{"formula": "orthorhombic Cu2NiP4PtSr4", "sg": "Imm2", "xc": "DFT-PBEsol", "VRH shear modulus G [GPa]": 47.14, "aggregate Young's modulus Y (VRH) [GPa]": 118.9, "max. Γ phonon freq. (computed cell) [cm⁻¹]": 336.8, "formation energy referenced to the P-6m2 phases of Sr2NiCuP2 and Sr2PtCuP2 [meV atom⁻¹]": -6.015, "Voigt-Reuss-Hill Poisson ratio ν_VRH": 0.261, "polycrystalline longitudinal sound velocity [km/s]": 4.987}
{"formula": "orthorhombic Ag3CuPd2Sn2", "sg": "Amm2", "xc": "SevenNet-0 (machine-learned potential)", "VRH shear modulus G [GPa]": 15.12, "aggregate Young's modulus Y (VRH) [GPa]": 43.17, "Voigt-Reuss-Hill Poisson ratio ν_VRH": 0.428, "polycrystalline longitudinal sound velocity [km/s]": 3.471, "polycrystalline transverse sound velocity [km/s]": 1.233, "θD^el [K]": 160.7}
{"formula": "Y6PdPtZn4", "sg": "Pmmm", "case": "1 + 1 superlattice", "xc": "PET-OMat-S (machine-learned potential)", "VRH shear modulus G [GPa]": 33.28, "aggregate Young's modulus Y (VRH) [GPa]": 85.95, "Voigt-Reuss-Hill Poisson ratio ν_VRH": 0.291, "polycrystalline longitudinal sound velocity [km/s]": 4.083, "polycrystalline transverse sound velocity [km/s]": 2.215, "θD^el [K]": 261.2}
{"formula": "hexagonal Se2TeZn3", "sg": "P63mc", "xc": "DFT-PBEsol", "VRH shear modulus G [GPa]": 26.04, "aggregate Young's modulus Y (VRH) [GPa]": 68.05, "elastic constant C11 [GPa]": 94.98, "elastic constant C12 [GPa]": 43.55}
{"formula": "AuCu2SiS4", "sg": "I-42m", "xc": "PET-MAD-S 1.6 (machine-learned potential)", "VRH shear modulus G [GPa]": 23.37, "aggregate Young's modulus Y (VRH) [GPa]": 64.03, "elastic constant C11 [GPa]": 103.1, "elastic constant C12 [GPa]": 81.77, "elastic constant C13 [GPa]": 69.50, "elastic constant C33 [GPa]": 96.21}
{"formula": "rutile SnO2", "sg": "P42/mnm", "xc": "WC", "VRH shear modulus G [GPa]": 75.91, "aggregate Young's modulus Y (VRH) [GPa]": 199.4, "elastic constant C11 [GPa]": 203.8, "elastic constant C12 [GPa]": 158.9, "elastic constant C13 [GPa]": 135.0, "experiment": "shear modulus 98 GPa (polycrystal, 293 K), Young's modulus 263 GPa (298 K), C11 261.7 GPa (single crystal), C12 177.2 GPa (single crystal), C13 156 GPa (single crystal, ultrasonic pulse superposition)"}
{"formula": "cubic CuIn2Pd", "sg": "Fm-3m", "xc": "MACE-MPA-0 (machine-learned potential)", "VRH shear modulus G [GPa]": 12.94, "aggregate Young's modulus Y (VRH) [GPa]": 37.11, "elastic constant C11 [GPa]": 97.68, "elastic constant C12 [GPa]": 90.40, "elastic constant C44 [GPa]": 28.02, "Voigt-Reuss-Hill Poisson ratio ν_VRH": 0.433}
{"formula": "tetragonal Ag2SrZr", "sg": "P4/mmm", "xc": "PET-OMat-S (machine-learned potential)", "VRH shear modulus G [GPa]": 21.50, "aggregate Young's modulus Y (VRH) [GPa]": 56.87, "elastic constant C11 [GPa]": 71.44, "elastic constant C12 [GPa]": 46.70, "elastic constant C13 [GPa]": 37.76, "elastic constant C33 [GPa]": 93.79}
{"formula": "Na2HgSnSe3S", "sg": "P1", "xc": "SevenNet-0 (machine-learned potential)", "VRH shear modulus G [GPa]": 6.04, "aggregate Young's modulus Y (VRH) [GPa]": 16.73, "max. Γ phonon freq. (computed cell) [cm⁻¹]": 309.4, "formation energy referenced to the I-4 phases of Na2HgSnSe4 and Na2HgSnS4 [meV atom⁻¹]": 0.401, "Voigt-Reuss-Hill Poisson ratio ν_VRH": 0.386, "polycrystalline longitudinal sound velocity [km/s]": 2.766}
{"formula": "trigonal GaOPSr", "sg": "P3m1", "xc": "PET-MAD-S 1.6 (machine-learned potential)", "VRH shear modulus G [GPa]": 43.93, "aggregate Young's modulus Y (VRH) [GPa]": 110.6, "elastic constant C11 [GPa]": 150.3, "elastic constant C12 [GPa]": 48.95, "elastic constant C13 [GPa]": 43.78, "elastic constant C33 [GPa]": 120.7}
{"formula": "LiTaRuPb", "sg": "F-43m", "xc": "PET-OMat-S (machine-learned potential)", "VRH shear modulus G [GPa]": 57.82, "aggregate Young's modulus Y (VRH) [GPa]": 153.3, "elastic constant C11 [GPa]": 203.2, "elastic constant C12 [GPa]": 118.2, "elastic constant C44 [GPa]": 71.11, "Voigt-Reuss-Hill Poisson ratio ν_VRH": 0.326}
{"formula": "ScNbO4", "sg": "C2/m", "xc": "DFT-PBEsol", "VRH shear modulus G [GPa]": 51.54, "aggregate Young's modulus Y (VRH) [GPa]": 140.0, "relative energy E_rel (reference: P2/c structure) [meV atom⁻¹]": 13.06, "Voigt-Reuss-Hill Poisson ratio ν_VRH": 0.358, "polycrystalline longitudinal sound velocity [km/s]": 7.540}
{"formula": "orthorhombic In2Ir2MgNb3Ni", "sg": "Amm2", "case": "cell parameters taken from MgZr3Ir2NiIn2", "xc": "SevenNet-0 (machine-learned potential)", "remark": "doubtful: it relaxed to a cell whose proportions differ from the given one's by over 8%", "VRH shear modulus G [GPa]": 10.53, "aggregate Young's modulus Y (VRH) [GPa]": 30.40, "Voigt-Reuss-Hill Poisson ratio ν_VRH": 0.443, "polycrystalline longitudinal sound velocity [km/s]": 3.286, "polycrystalline transverse sound velocity [km/s]": 1.052, "θD^el [K]": 133.8}
{"formula": "NbMoAg2Al4", "sg": "P-4m2", "xc": "PET-OMat-S (machine-learned potential)", "VRH shear modulus G [GPa]": 54.18, "aggregate Young's modulus Y (VRH) [GPa]": 142.0, "elastic constant C11 [GPa]": 177.3, "elastic constant C12 [GPa]": 143.4, "elastic constant C13 [GPa]": 78.12, "elastic constant C33 [GPa]": 178.8}
{"formula": "monoclinic Nb3Pd8Ta", "sg": "C2/m", "xc": "PET-MAD-S 1.6 (machine-learned potential)", "VRH shear modulus G [GPa]": 69.03, "aggregate Young's modulus Y (VRH) [GPa]": 184.7, "max. Γ phonon freq. (computed cell) [cm⁻¹]": 242.6, "formation energy referenced to the Immm phases of TaPd2 and NbPd2 [meV atom⁻¹]": -0.268, "Voigt-Reuss-Hill Poisson ratio ν_VRH": 0.338, "polycrystalline longitudinal sound velocity [km/s]": 4.919}
{"formula": "orthorhombic Al2MgNiZn2Zr3", "sg": "Amm2", "xc": "PET-OMat-S (machine-learned potential)", "VRH shear modulus G [GPa]": 53.85, "aggregate Young's modulus Y (VRH) [GPa]": 137.2, "Voigt-Reuss-Hill Poisson ratio ν_VRH": 0.275, "polycrystalline longitudinal sound velocity [km/s]": 5.515, "polycrystalline transverse sound velocity [km/s]": 3.075, "θD^el [K]": 392.3}